| compound | space group | case | theory | remark | result | measured |
|---|---|---|---|---|---|---|
| AlB2-type titanium diboride | - | - | DFT-PBEsol | - | V/N 8.4 A^3/atom | volume 8.59 Å³/atom (diffraction) |
| Tl2PdS2 | Pbam | - | DFT-r2SCAN | - | net magnetization 0.00 μB/atom | - |
| cubic barium fluoride | Fm-3m, no. 225 | at a pressure of 6 GPa | PET-OMAD-S+D3(BJ) (machine-learned potential) | - | V/N 17.6 A^3/atom | BaF2 (Fm-3m) at ambient pressure: volume 19.86 Å³/atom (diffraction) |
| PbRuO(BO3) | Pnma | - | DFT-r2SCAN | - | ΔH$_{f}$ -1.64 eV per atom | - |
| chromium difluoride (CrF$_{2}$) | P2$_{1}$/c, no. 14 | - | DFT-r2SCAN | - | largest atom-resolved magnetic moment 3.10 μ_B; magnetization 1.19 T; energetic preference for ferromagnetism over the lowest-lying alternative ordering 2 meV per magnetic atom | ordered moment 4 μB (distorted rutile, for Cr) |
| HgZnI$_{4}$ | P2$_{1}$/m, no. 11 | - | HSE06+D3 | - | computed smallest direct gap 2.49 eV; computed energy gap including spin-orbit interaction 2.16 eV; ρ 5.84 g/cm³; E$_{compound}$ − E$_{competing}$ phases 3 meV per atom | - |
| Mn$_{2}$CrGe$_{2}$N$_{5}$ | P2$_{1}$, no. 4 | - | r2SCAN+rVV10 | - | computed smallest direct gap 0.49 eV | - |
| MgZnSe$_{2}$ | R-3m, no. 166 | (0001)-plane biaxial strain: -1% | PBEsol on HSE06 bands + SOC | - | isotropically averaged electron mobility μ$_{e}$ at 300 K 181.8 cm²/Vs; mean electron mobility in the plane of strain at 300 K 181.5 cm²/Vs; 300 K electron mobility, perpendicular to the plane of strain 182.4 cm²/Vs; μ$_{p}$ at 300 K (isotropic average) 15.12 cm²/Vs; ⟨μ$_{h}$⟩ in the strained plane (300 K) 20.18 cm²/Vs; hole mobility μ$_{h}$ normal to the plane of strain at 300 K 5.003 cm²/Vs | - |
| V$_{2}$CrBC$_{2}$ | Cmcm, no. 63 | - | DFT-PBE | - | V/N 8.8 A^3/atom | - |
| LaCo$_{5}$P$_{3}$ | Cmcm, no. 63 | - | DFT-r2SCAN | - | ΔH$_{f}$ -0.72 eV per atom | - |
| SnGe5 | C2/m | (110) surface, 7.9 Å film, hydrogen-capped | LAK | - | computed lowest direct bandgap 1.810 eV | - |
| Co2NiCu2 | Immm | (001) surface, 18.6 Å film | MACE-MPA-0 (machine-learned potential) | - | surface formation energy 2.79 J/m2 | - |
| 1T-Nb$_{2}$CS$_{2}$ | - | - | r2SCAN+rVV10 | - | ρ 5.41 g/cm³; cohesive energy of the solid 6.53 eV per atom; total DOS at the Fermi energy 0.29 per eV per atom | - |
| Li$_{2}$VO$_{2}$(AsO$_{4}$) | Pna2$_{1}$, no. 33 | - | r2SCAN+U | - | computed E$_{g}$ 3.55 eV | - |
| zinc germanium nitride (ZnGeN$_{2}$) | R-3m, no. 166 | - | DFT-PBEsol | - | elastic stiffness constant C$_{13}$ 94.14 GPa; elastic stiffness constant C$_{33}$ 419.9 GPa; elastic stiffness constant C$_{44}$ 54.47 GPa; Poisson's ratio (Hill) 0.297; longitudinal sound velocity v$_{l}$ (polycrystalline) 6.950 km s⁻¹; transverse elastic wave velocity in the polycrystal 3.732 km s⁻¹ | - |
| Ru$_{2}$As | Pnma, no. 62 | - | DFT-r2SCAN | - | ΔH$_{f}$ -0.08 eV per atom | - |
| Sr$_{2}$RuH$_{6}$ | Fm-3m, no. 225 | - | DFT-HSE06 | - | computed smallest direct gap 3.69 eV | - |
| sphalerite (zinc sulphide) | - | - | PBE0@PBE | - | computed lowest direct bandgap 4.173 eV | band gap 3.54 eV (zincblende, 300 K, direct) |
| rock-salt potassium bromide | - | - | DFT-PBEsol | - | G$_{VRH}$ 8.14 GPa; Hill-averaged Young's modulus 20.79 GPa; elastic stiffness constant C$_{11}$ 36.86 GPa; elastic stiffness constant C$_{12}$ 4.84 GPa; elastic stiffness constant C$_{44}$ 4.99 GPa; Poisson's ratio (Hill) 0.277 | shear modulus 7.9 GPa (rock salt, single crystal, 300 K, Hill average of single-crystal constants, ultrasonic pulse), Young's modulus 26.9 GPa (cubic, single crystal), C11 34.5 GPa (NaCl type, single crystal, 298 K), C12 5.8 GPa (cubic, single crystal, 298 K), C44 5.1 GPa (rock-salt, single crystal, 293 K), Poisson's ratio 0.282 (isotropic average of measured elastic constants) |
| Ta$_{3}$NbOs$_{4}$Ga$_{2}$ | R-3m, no. 166 | - | DFT-r2SCAN | - | V/N 15.5 A^3/atom | - |
| CsRbGa$_{2}$S$_{4}$ | C2, no. 5 | - | SevenNet-0+D3(BJ) (machine-learned potential) | - | V/N 29.2 A^3/atom | - |
| CaMg$_{2}$As$_{2}$ | P-3m1, no. 164 | at a pressure of 3 GPa | DFT-PBEsol | without LO-TO splitting | highest-frequency Γ mode without LO–TO splitting 296 cm-1 | - |
| Hf$_{2}$CoCu | Fm-3m, no. 225 | - | DFT-PBE | - | largest atom-resolved magnetic moment 0.60 μ_B; magnetization 0.00 T; spin polarization ratio at the Fermi energy (absolute value) 0.0 %; energetic preference for ferromagnetism over the lowest-lying alternative ordering -9 meV per magnetic atom | - |
| system Ga$_{2}$AsSb | - | - | golden rule with model ε(q) on k·p from HSE with spin-orbit coupling, exact exchange interpolated by composition | - | log₁₀ of the direct e-e-h Auger–Meitner coefficient C$_{n}$ -31.12 cm⁶/s; log10 of the direct Auger recombination coefficient for holes -28.12 cm⁶/s | - |